DFT results

La6BO6N3 in Cmcm / DFT-r2SCAN / calculated least direct gap: 1.37 eV
C14H16CuN8O10 in P-1 / DFT-HSE06 / calculated least direct gap: 3.87 eV
SrN3F in P-6m2 / PBE0 / calculated least direct gap: 6.21 eV / calculated band gap with spin-orbit coupling: 6.06 eV / density: 2.89 g/cm³ / energy above competing phases: 136 meV/atom
RhSrRa2O6 in Fm-3m / DFT-HSE06 / calculated least direct gap: 1.31 eV
ordered Cd0.5Zn0.5Se in Pmn21 / DFT-HSE06 / calculated least direct gap: 1.85 eV / calculated band gap with spin-orbit coupling: 1.78 eV [expt.: Cd0.5Zn0.5Se (alloy, F-43m): band gap 2.1 eV (experimental value quoted from Adachi's 2009 compilation)]
Sn2CeNaCl8 in P-1 / DFT-HSE06 / calculated least direct gap: 4.29 eV
Sr3PbTe4 in Pm-3m / DFT-HSE06 / calculated least direct gap: 1.83 eV
Cu2SrO4 in I41/a / DFT-HSE06 / calculated least direct gap: 2.31 eV / calculated band gap with spin-orbit coupling: 2.31 eV